{"compound": "Br1 S1 Sm1", "space_group": "Pmmn, orthorhombic", "method": "HSE06", "remark": "4f levels left out", "theoretical band gap [eV]": 3.69}
{"compound": "Ir3Se8", "space_group": "R-3", "method": "optB86b-vdW", "theoretical band gap [eV]": 0.00}
{"compound": "Ce1 Mg1 N3 Sc1", "space_group": "Imm2, orthorhombic", "method": "HSE06", "theoretical band gap [eV]": 1.79}
{"compound": "ordered Al0.8Ga0.2P0.8As0.2", "space_group": "Imm2, orthorhombic", "method": "PBEsol", "theoretical band gap [eV]": 1.38}
{"compound": "Al4 In2 P1 Sb5", "space_group": "Cm, monoclinic", "system": "ε_biax = -1.2% in the (001) plane", "method": "ωB97X", "theoretical band gap [eV]": 5.33}
{"compound": "tetragonal strontium zirconate", "space_group": "I4/mcm, tetragonal", "system": "under an applied pressure of 3 GPa", "method": "HSE06", "theoretical band gap [eV]": 5.31}
{"compound": "Co2B", "space_group": "I4/mcm", "method": "r2SCAN", "theoretical band gap [eV]": 0.00, "experiment": "band gap = 0 eV (a metal, no gap)"}
{"compound": "Ag1 F8 Li1 Pd2", "space_group": "Cmmm, orthorhombic", "method": "HSE06", "theoretical band gap [eV]": 1.18}
{"compound": "Ru3 Si3 W1 Zr2", "space_group": "Amm2, orthorhombic", "system": "ε_biax = +1.5% in the (001) plane", "method": "SG4", "theoretical band gap [eV]": 0.00}
{"compound": "Pd1 Pt3 Y2 Zn2", "space_group": "P3m1, trigonal", "method": "N12", "theoretical band gap [eV]": 0.00}
{"compound": "Mn3 Ti1 V6 Zr2", "space_group": "Immm, orthorhombic", "system": "-0.5% [001] uniaxial strain", "method": "r²SCAN+rVV10", "theoretical band gap [eV]": 0.00}
{"compound": "VAu2", "space_group": "I4/mmm", "method": "HISS", "remark": "not the ground state", "theoretical band gap [eV]": 0.00}
{"compound": "Co1 Cr1 Cu2 O4", "space_group": "C2/m, monoclinic", "system": "ε_biax = +2.4% in the (001) plane", "method": "MGGAC", "remark": "doubtful: the run may have ended in a false, metastable or unconverged electronic or spin state", "theoretical band gap [eV]": 0.00}
{"compound": "Ag2SnSe3", "space_group": "Cmc21", "system": "-4.5% biaxial strain in the (001) plane", "method": "HSE06", "remark": "doubtful: the k-points may have missed a band edge, or a crossing of bands", "theoretical band gap [eV]": 0.54, "experiment": "unstrained Ag2SnSe3 (phase not stated): band gap = 0.81 eV (293 K, photoelectric measurements)"}
{"compound": "TlMnInI4", "space_group": "P21/m", "method": "r²SCAN+U+rVV10", "theoretical band gap [eV]": 2.71}
{"compound": "digallium pentatelluride", "space_group": "Cmc2_1, orthorhombic", "method": "HISS", "theoretical band gap [eV]": 1.40, "experiment": "Ga2Te5 (I4/m): smallest direct gap = 1.36 eV (film, optical absorption corrected for scattering)"}
{"compound": "Co1 Cr2 Se4", "space_group": "C2/m, monoclinic", "method": "HSE06", "theoretical band gap [eV]": 1.31}
{"compound": "Au2 Co1 Ga1 Sc4", "space_group": "R-3m, rhombohedral", "method": "r²SCAN+rVV10", "theoretical band gap [eV]": 0.00}
{"compound": "ammonium chloride", "space_group": "P4/nmm, tetragonal", "method": "HSE06", "theoretical band gap [eV]": 6.60}
{"compound": "beryllium sulfate", "space_group": "I-4, tetragonal", "method": "r²SCANh", "theoretical band gap [eV]": 8.92}
{"compound": "VGa", "space_group": "Cmcm", "method": "r²SCAN+SOC", "theoretical band gap [eV]": 0.00, "experiment": "VGa (phase not stated): band gap = 0 eV (a metal, no gap)"}
{"compound": "Fe1 O6 Sb1 Y1", "space_group": "C2, monoclinic", "method": "HSE06", "theoretical band gap [eV]": 2.24}
{"compound": "Br8 K6 Ni1", "space_group": "Fm-3m, cubic", "method": "HSE06", "theoretical band gap [eV]": 3.94}
{"compound": "Ag1 Cs5 I4", "space_group": "P4/m, tetragonal", "method": "HSE06", "theoretical band gap [eV]": 1.94}
{"compound": "V2P4S13", "space_group": "P-1", "method": "HSE06", "theoretical band gap [eV]": 2.38}
{"compound": "α-BiBr", "space_group": "C2/m", "method": "HSE06", "theoretical band gap [eV]": 1.01, "experiment": "band gap = 0.26 eV (4.2 K, scanning tunnelling spectroscopy away from step edges)"}
{"compound": "Ca4 Pt1", "space_group": "P2/m, monoclinic", "method": "HISS", "theoretical band gap [eV]": 0.00}
{"compound": "Cr3 Mo3 Si2", "space_group": "R-3, rhombohedral", "method": "MS2", "theoretical band gap [eV]": 0.00}
{"compound": "Ca1 Cu2 Ge2 Mg2", "space_group": "R-3m, rhombohedral", "method": "r2SCAN", "theoretical band gap [eV]": 0.00}
{"compound": "Ni2 Si2 Ta1", "space_group": "Fmmm, orthorhombic", "method": "MS0", "theoretical band gap [eV]": 0.00}
{"compound": "ceria (CeO2)", "space_group": "Fm-3m, cubic", "system": "(111) face, 9.3 Å slab", "method": "HISS", "theoretical band gap [eV]": 4.21, "experiment": "bulk CeO2 (Fm-3m): band gap = 3.2 eV (bulk)"}
{"compound": "Ca2AgAuP2", "space_group": "P-6m2", "method": "HSE06", "theoretical band gap [eV]": 0.00}